Computed values

Sm₂Cr₂C₃ in C2/m, monoclinic was studied in r2SCAN meta-GGA, where its D(EF) equals 0.49 per eV per atom, its Sommerfeld constant without mass enhancement equals 7.98 mJ/(mol K²), its volumetric mass density equals 7.40 g/cm^3 and its total magnetic moment μ_tot excluding 4f electrons equals 0.00 μB per formula unit. Within r2SCAN meta-GGA, RbBa2BiO5 in Immm is found to have a constant-volume heat capacity (Cv, 50 K) of 64.8 J/(mol K), a constant-volume heat capacity (Cv, 100 K) of 119.7 J/(mol K), a constant-volume heat capacity (Cv, 200 K) of 174.6 J/(mol K), a constant-volume heat capacity (Cv, 298 K) of 197.1 J/(mol K), a constant-volume heat capacity (Cv, 600 K) of 216.9 J/(mol K) and a constant-volume heat capacity (Cv, 1000 K) of 221.4 J/(mol K). Sr₂TaP₂ in Pmmn, orthorhombic was studied in PET-MAD, harmonic, on a structure that the potential relaxed and DFT didn't, where its ω_upper/ω_lower of the lowest phonon gap (MLIP, 1 if none) equals 1, its vibrational zero-point energy calculated with a machine learning force field equals 30.8 meV per atom and its vibrational entropy at 298 K from a machine-learning potential equals 174.0 J/(mol K). Within r2SCAN meta-GGA, Mg3CoRh2Sn3 in P-62m is found to have a ΔE_hull of 72 meV per atom, an E_coh of 3.71 eV/atom, a D(EF) of 0.42 per eV per atom, a Sommerfeld constant without mass enhancement of 9.00 mJ/(mol K²), a volumetric mass density of 7.33 g/cm^3 and an E_form (SOC) of -0.317 eV/atom. Within r2SCAN meta-GGA, Ba7CuAu4 in Cm is found to have a ΔE_hull of 46 meV per atom, an E_coh of 3.16 eV/atom, a D(EF) of 0.67 per eV per atom, a Sommerfeld constant without mass enhancement of 19.0 mJ/(mol K²), a volumetric mass density of 6.21 g/cm^3 and an E_form (SOC) of -0.504 eV/atom. carbon-hydrogen glass (74 at.% C and 26 at.% H, 2.630 g/cc) was studied in r2SCAN+rVV10 (remark: a learned potential made the glass; the glass is under strong stress), where its vibrational contribution to the entropy at 300 K equals 0.432 k_B per atom and its zero-point energy (ZPE) equals 214 meV per atom. Sc4MgRhIr2 in R-3m was studied in r2SCAN meta-GGA, where its ΔE_hull equals 0.0 meV per atom, its E_coh equals 5.58 eV/atom, its D(EF) equals 0.31 per eV per atom, its Sommerfeld constant without mass enhancement equals 5.84 mJ/(mol K²), its volumetric mass density equals 8.22 g/cm^3 and its E_form (SOC) equals -0.887 eV/atom. Hf₀.₉₄Nb₀.₀₆O₂.₀₃ glass was studied in r2SCAN+rVV10 (remark: a learned potential made the glass), where its vibrational contribution to the entropy at 300 K equals 2.42 k_B per atom and its zero-point energy (ZPE) equals 68.1 meV per atom. Within r2SCAN+U, CoSc₂IrO₈ in Cmmm, orthorhombic is found to have a 50 K vibrational entropy of 10 J/(mol K), a 100 K vibrational entropy of 46 J/(mol K), a 200 K vibrational entropy of 137 J/(mol K), a 298 K vibrational entropy of 218 J/(mol K), a 600 K vibrational entropy of 397 J/(mol K) and a 1000 K vibrational entropy of 544 J/(mol K). MnRhPdAl in I4̄m2, tetragonal was studied in r2SCAN meta-GGA, where its ΔE_hull equals 65 meV per atom, its E_coh equals 4.88 eV/atom, its D(EF) equals 0.15 per eV per atom, its Sommerfeld constant without mass enhancement equals 1.44 mJ/(mol K²) and its volumetric mass density equals 8.63 g/cm^3. Within PET-MAD, harmonic, at constant volume, on a structure that the potential relaxed and DFT didn't, LaHfSbO6 in P21/c is found to have a constant-volume heat capacity CV at 298 K (MLIP, harmonic approximation) of 174.6 J/(mol K). Experiment gives V (Im-3m) a cohesive energy of 5.31 eV per atom (0 K) and a Sommerfeld coefficient of 9.92 mJ/(mol K²). Experiment gives V (cubic, Im-3m) a density of 6.022 g/cm³ (298 K). Within r2SCAN meta-GGA, V in Fddd is found to have a ΔE_hull of 96 meV per atom, an E_coh of 4.58 eV/atom, a D(EF) of 1.21 per eV per atom, a Sommerfeld constant without mass enhancement of 2.86 mJ/(mol K²) and a volumetric mass density of 6.30 g/cm^3. Within r2SCAN meta-GGA, Y3O in R-3c is found to have a ΔE_hull of 99 meV per atom, an E_coh of 5.31 eV/atom, a D(EF) of 0.81 per eV per atom, a Sommerfeld constant without mass enhancement of 7.60 mJ/(mol K²) and a volumetric mass density of 5.04 g/cm^3. Within r2SCAN meta-GGA, Ba₃Mg₄In₂ in C2/m, monoclinic is found to have a ΔE_hull of 82 meV per atom, an E_coh of 2.22 eV/atom, a D(EF) of 0.78 per eV per atom, a Sommerfeld constant without mass enhancement of 16.65 mJ/(mol K²) and a volumetric mass density of 3.88 g/cm^3. Within r2SCAN meta-GGA, La3Ir3Si7 in Amm2 is found to have a ΔE_hull of 4 meV per atom, an E_coh of 6.03 eV/atom, a D(EF) of 0.40 per eV per atom, a Sommerfeld constant without mass enhancement of 12.1 mJ/(mol K²), a volumetric mass density of 8.03 g/cm^3 and an E_form (SOC) of -0.958 eV/atom. In the lab, SrRuO3 (Pnma) shows a Sommerfeld coefficient of 30 mJ/(mol K²) (from 1 to 7 K, by relaxation calorimetry, on a polycrystal). Within PBEsol+DMFT, tetragonal SrRuO₃ in I4/mcm, tetragonal (uniaxial [001] strain of -1%) is found to have a Sommerfeld coefficient of 37.695 mJ/(mol K²). Ba₄AgInO in Cmcm, orthorhombic was studied in r2SCAN meta-GGA, where its ΔE_hull equals 98 meV per atom, its E_coh equals 3.30 eV/atom, its D(EF) equals 0.79 per eV per atom, its Sommerfeld constant without mass enhancement equals 13.02 mJ/(mol K²) and its volumetric mass density equals 5.02 g/cm^3. Within r2SCAN meta-GGA, YZnAl in Pnma, orthorhombic is found to have a ΔE_hull of 0.0 meV per atom, an E_coh of 3.58 eV/atom, a D(EF) of 0.44 per eV per atom, a Sommerfeld constant without mass enhancement of 3.12 mJ/(mol K²) and a volumetric mass density of 4.92 g/cm^3. Within r2SCAN meta-GGA, CaYGa₄ in I4̄m2, tetragonal is found to have a ΔE_hull of 46 meV per atom, an E_coh of 3.57 eV/atom, a D(EF) of 0.47 per eV per atom, a Sommerfeld constant without mass enhancement of 6.66 mJ/(mol K²) and a volumetric mass density of 5.23 g/cm^3. Within r2SCAN meta-GGA, Sc₆Cu₅Ag in Cmmm, orthorhombic is found to have a ΔE_hull of 10 meV per atom, an E_coh of 4.13 eV/atom, a D(EF) of 0.64 per eV per atom, a Sommerfeld constant without mass enhancement of 18.0 mJ/(mol K²) and a volumetric mass density of 5.51 g/cm^3. Mg₃Zr₂TaN₆ in C2/m, monoclinic was studied in r2SCAN meta-GGA, where its ΔE_hull equals 50 meV per atom, its E_coh equals 5.92 eV/atom, its D(EF) equals 0.17 per eV per atom, its Sommerfeld constant without mass enhancement equals 4.7 mJ/(mol K²), its volumetric mass density equals 6.51 g/cm^3 and its E_form (SOC) equals -1.482 eV/atom. RhPt12Sb3 in P4/mmm was studied in r2SCAN meta-GGA, where its ΔE_hull equals 100 meV per atom, its E_coh equals 5.18 eV/atom, its D(EF) equals 0.64 per eV per atom, its Sommerfeld constant without mass enhancement equals 24.2 mJ/(mol K²), its volumetric mass density equals 17.85 g/cm^3 and its E_form (SOC) equals -0.072 eV/atom. inverse Heusler Fe₂NiAl was studied in r2SCAN meta-GGA, where its ΔE_hull equals 50 meV per atom, its E_coh equals 4.68 eV/atom, its D(EF) equals 0.31 per eV per atom, its Sommerfeld constant without mass enhancement equals 2.92 mJ/(mol K²) and its volumetric mass density equals 7.06 g/cm^3. A (101̄0) slab of Mg₂Ni₃As in P6₃/mmc, hexagonal (film thickness 4.3 Å) was studied in PBEsol+DMFT, where its Sommerfeld coefficient equals 16.152 mJ/(mol K²).